- SnPt3O8 (C2/m, #12): r2SCAN isotropically averaged linear thermal expansion coefficient (TEC) at 300 K 5.051 10⁻⁶/K, Gruneisen gamma at 300 K 1.224, molar heat capacity at constant pressure and 300 K 214.3 J/(mol K), entropy at 298.15 K 201.8 J/(mol K)
- chalcopyrite CdSiAs2 (I-42d): r2SCAN isotropically averaged linear thermal expansion coefficient (TEC) at 300 K 5.484 10⁻⁶/K, Gruneisen gamma at 300 K 0.718, molar heat capacity at constant pressure and 300 K 91.12 J/(mol K), entropy at 298.15 K 132.56 J/(mol K) [measured: standard entropy = 150.8 J/(mol K)]
- RuSi (R-3m, #166): PBEsol isotropically averaged linear thermal expansion coefficient (TEC) at 300 K 7.864 10⁻⁶/K, Gruneisen gamma at 300 K 2.200, molar heat capacity at constant pressure and 300 K 44.78 J/(mol K), entropy at 298.15 K 46.82 J/(mol K)
- PdPt2Te6 (R-3, #148): PET-OMAD-S (machine-learned potential) isotropically averaged linear thermal expansion coefficient (TEC) at 300 K 16.85 10⁻⁶/K, Gruneisen gamma at 300 K 2.096, molar heat capacity at constant pressure and 300 K 224.82 J/(mol K), entropy at 298.15 K 372.69 J/(mol K)
- Rb2SiH6 (Fm-3m, #225): LDA (remark: doubtful) isotropically averaged linear thermal expansion coefficient (TEC) at 300 K 29.71 10⁻⁶/K, Gruneisen gamma at 300 K 1.507, molar heat capacity at constant pressure and 300 K 108.45 J/(mol K), entropy at 298.15 K 136.71 J/(mol K)
- stishovite (SiO2) (P42/mnm, #136): PET-OMAD-S (machine-learned potential) isotropically averaged linear thermal expansion coefficient (TEC) at 300 K 4.557 10⁻⁶/K, Gruneisen gamma at 300 K 1.260, molar heat capacity at constant pressure and 300 K 42.78 J/(mol K), entropy at 298.15 K 25.239 J/(mol K) [measured: linear thermal expansion coefficient = 7.8 10⁻⁶/K (stishovite, along a, 300 K), Grüneisen parameter = 1.2 (stishovite), heat capacity = 42.2 J/(mol K) (stishovite, 298 K, assessed from experimental data), standard entropy = 6.13 cal/(mol K) (stishovite, 298 K)]
- In2Ga2AlAs5 (I-4m2): r2SCAN isotropically averaged linear thermal expansion coefficient (TEC) at 300 K 4.975 10⁻⁶/K, Gruneisen gamma at 300 K 0.644, molar heat capacity at constant pressure and 300 K 232.7 J/(mol K), entropy at 298.15 K 342.6 J/(mol K)
- InN (F-43m): PET-OMAD-S (machine-learned potential) isotropically averaged linear thermal expansion coefficient (TEC) at 300 K 4.024 10⁻⁶/K, Gruneisen gamma at 300 K 0.753, molar heat capacity at constant pressure and 300 K 39.36 J/(mol K), entropy at 298.15 K 46.18 J/(mol K) [measured: InN (P63mc): heat capacity = 38.64 J/(mol K) (297 K, differential scanning calorimetry); InN (hexagonal, P63mc): standard entropy = 43.5 J/(mol K) (298 K); InN (wurtzite, P63mc): linear thermal expansion coefficient = 3.8 10⁻⁶/K (298 K)]
- MgGeAs2 (I-42d): PET-OMAD-S (machine-learned potential) isotropically averaged linear thermal expansion coefficient (TEC) at 300 K 5.977 10⁻⁶/K, Gruneisen gamma at 300 K 0.627, molar heat capacity at constant pressure and 300 K 92.72 J/(mol K), entropy at 298.15 K 133.92 J/(mol K)
- RhAu3 (Pm-3m): r2SCAN isotropically averaged linear thermal expansion coefficient (TEC) at 300 K 14.09 10⁻⁶/K, Gruneisen gamma at 300 K 2.977, molar heat capacity at constant pressure and 300 K 103.60 J/(mol K), entropy at 298.15 K 179.12 J/(mol K)
- Pt4SeS3 (I-42m, #121): PBEsol isotropically averaged linear thermal expansion coefficient (TEC) at 300 K 3.281 10⁻⁶/K, Gruneisen gamma at 300 K 0.662, molar heat capacity at constant pressure and 300 K 176.88 J/(mol K), entropy at 298.15 K 240.40 J/(mol K)
- Sr3HgF8 (Pm-3m, #221): r2SCAN isotropically averaged linear thermal expansion coefficient (TEC) at 300 K 18.03 10⁻⁶/K, Gruneisen gamma at 300 K 1.858, molar heat capacity at constant pressure and 300 K 280.3 J/(mol K), entropy at 298.15 K 342.5 J/(mol K)
- MgAgAs-type TiPtGe: r2SCAN isotropically averaged linear thermal expansion coefficient (TEC) at 300 K 6.888 10⁻⁶/K, Gruneisen gamma at 300 K 1.593, molar heat capacity at constant pressure and 300 K 69.90 J/(mol K), entropy at 298.15 K 90.66 J/(mol K)
- Si2S3O (C2): PBEsol isotropically averaged linear thermal expansion coefficient (TEC) at 300 K 9.531 10⁻⁶/K, Gruneisen gamma at 300 K 0.490, molar heat capacity at constant pressure and 300 K 115.68 J/(mol K), entropy at 298.15 K 127.74 J/(mol K)
- chalcopyrite CuGaSe2: PBEsol isotropically averaged linear thermal expansion coefficient (TEC) at 300 K 7.778 10⁻⁶/K, Gruneisen gamma at 300 K 0.905, molar heat capacity at constant pressure and 300 K 95.00 J/(mol K), entropy at 298.15 K 144.84 J/(mol K) [measured: linear thermal expansion coefficient = 13.1 10⁻⁶/K (chalcopyrite, along a, 300 to 670 K)]
- CsCl-type FeSi: r2SCAN isotropically averaged linear thermal expansion coefficient (TEC) at 300 K 8.413 10⁻⁶/K, Gruneisen gamma at 300 K 2.009, molar heat capacity at constant pressure and 300 K 42.14 J/(mol K), entropy at 298.15 K 36.80 J/(mol K) [measured: FeSi (P213): linear thermal expansion coefficient = 15.7 10⁻⁶/K (polycrystal, 273 K, dilatometry), heat capacity = 49.2 J/(mol K) (298 K), standard entropy = 11 cal/(mol K) (298 K)]
- RuPd3Al4 (Im-3m, #229): r2SCAN isotropically averaged linear thermal expansion coefficient (TEC) at 300 K 10.66 10⁻⁶/K, Gruneisen gamma at 300 K 2.171, molar heat capacity at constant pressure and 300 K 188.00 J/(mol K), entropy at 298.15 K 231.36 J/(mol K)
- CuAg2Al3O6 (C2/m): r2SCAN isotropically averaged linear thermal expansion coefficient (TEC) at 300 K 6.825 10⁻⁶/K, Gruneisen gamma at 300 K 1.277, molar heat capacity at constant pressure and 300 K 217.4 J/(mol K), entropy at 298.15 K 204.5 J/(mol K)
- lonsdaleite (C) (P63/mmc): r2SCAN isotropically averaged linear thermal expansion coefficient (TEC) at 300 K 0.987 10⁻⁶/K, Gruneisen gamma at 300 K 0.739, molar heat capacity at constant pressure and 300 K 6.174 J/(mol K), entropy at 298.15 K 2.289 J/(mol K) [measured: C (diamond, Fd-3m): Grüneisen parameter = 1.1 (293 K, from expansion), heat capacity = 6.2 J/(mol K) (298 K); C (hexagonal (α), P63/mmc): standard entropy = 6 J/(mol K); C (phase not stated): linear thermal expansion coefficient = 1 10⁻⁶/K]
- Mo6SnGe (Pm-3): PBEsol isotropically averaged linear thermal expansion coefficient (TEC) at 300 K 6.481 10⁻⁶/K, Gruneisen gamma at 300 K 1.886, molar heat capacity at constant pressure and 300 K 190.56 J/(mol K), entropy at 298.15 K 237.12 J/(mol K)
- rock-salt MgTe: PET-OMAD-S (machine-learned potential) isotropically averaged linear thermal expansion coefficient (TEC) at 300 K 14.18 10⁻⁶/K, Gruneisen gamma at 300 K 1.399, molar heat capacity at constant pressure and 300 K 48.94 J/(mol K), entropy at 298.15 K 80.68 J/(mol K) [measured: MgTe (hexagonal, P63mc): standard entropy = 74.5 J/(mol K) (298 K)]
- Pt4In7Sn (P-43m, #215): PET-OMAD-S (machine-learned potential) isotropically averaged linear thermal expansion coefficient (TEC) at 300 K 12.81 10⁻⁶/K, Gruneisen gamma at 300 K 2.019, molar heat capacity at constant pressure and 300 K 298.4 J/(mol K), entropy at 298.15 K 516.5 J/(mol K)
- Co2Al3Si (Pn-3m, #224): r2SCAN isotropically averaged linear thermal expansion coefficient (TEC) at 300 K 9.482 10⁻⁶/K, Gruneisen gamma at 300 K 1.521, molar heat capacity at constant pressure and 300 K 136.80 J/(mol K), entropy at 298.15 K 148.68 J/(mol K)
- NiPt3Si8 (Pm-3m, #221): PBEsol isotropically averaged linear thermal expansion coefficient (TEC) at 300 K 9.246 10⁻⁶/K, Gruneisen gamma at 300 K 1.771, molar heat capacity at constant pressure and 300 K 271.3 J/(mol K), entropy at 298.15 K 315.4 J/(mol K)
- NiPt2Te6 (R-3): PBEsol isotropically averaged linear thermal expansion coefficient (TEC) at 300 K 10.84 10⁻⁶/K, Gruneisen gamma at 300 K 1.127, molar heat capacity at constant pressure and 300 K 222.30 J/(mol K), entropy at 298.15 K 362.07 J/(mol K)
- rock-salt GaTe (Fm-3m, #225): PBEsol isotropically averaged linear thermal expansion coefficient (TEC) at 300 K 21.07 10⁻⁶/K, Gruneisen gamma at 300 K 2.129, molar heat capacity at constant pressure and 300 K 51.46 J/(mol K), entropy at 298.15 K 91.46 J/(mol K) [measured: GaTe (C2/m): heat capacity = 49.4 J/(mol K) (298 K), standard entropy = 85.4 J/(mol K) (298 K, calorimetry)]
- AgIn2 (Fm-3m): PBEsol isotropically averaged linear thermal expansion coefficient (TEC) at 300 K 20.75 10⁻⁶/K, Gruneisen gamma at 300 K 2.045, molar heat capacity at constant pressure and 300 K 76.95 J/(mol K), entropy at 298.15 K 141.33 J/(mol K)
- Nb3Pd (Pm-3n, #223): PBEsol isotropically averaged linear thermal expansion coefficient (TEC) at 300 K 6.625 10⁻⁶/K, Gruneisen gamma at 300 K 1.670, molar heat capacity at constant pressure and 300 K 99.28 J/(mol K), entropy at 298.15 K 142.20 J/(mol K)
- chalcopyrite AgAlSe2 (I-42d): r2SCAN isotropically averaged linear thermal expansion coefficient (TEC) at 300 K 5.787 10⁻⁶/K, Gruneisen gamma at 300 K 0.660, molar heat capacity at constant pressure and 300 K 92.72 J/(mol K), entropy at 298.15 K 151.28 J/(mol K)
- chalcopyrite CuInS2 (I-42d, #122): PBEsol isotropically averaged linear thermal expansion coefficient (TEC) at 300 K 6.705 10⁻⁶/K, Gruneisen gamma at 300 K 0.838, molar heat capacity at constant pressure and 300 K 91.88 J/(mol K), entropy at 298.15 K 132.52 J/(mol K)
- NaCl-type ZrP: PET-OMAD-S (machine-learned potential) isotropically averaged linear thermal expansion coefficient (TEC) at 300 K 10.05 10⁻⁶/K, Gruneisen gamma at 300 K 2.023, molar heat capacity at constant pressure and 300 K 45.40 J/(mol K), entropy at 298.15 K 57.58 J/(mol K)
- Mg4Ag3PtSb4 (P-43m, #215): PBEsol isotropically averaged linear thermal expansion coefficient (TEC) at 300 K 14.56 10⁻⁶/K, Gruneisen gamma at 300 K 1.785, molar heat capacity at constant pressure and 300 K 294.7 J/(mol K), entropy at 298.15 K 453.0 J/(mol K)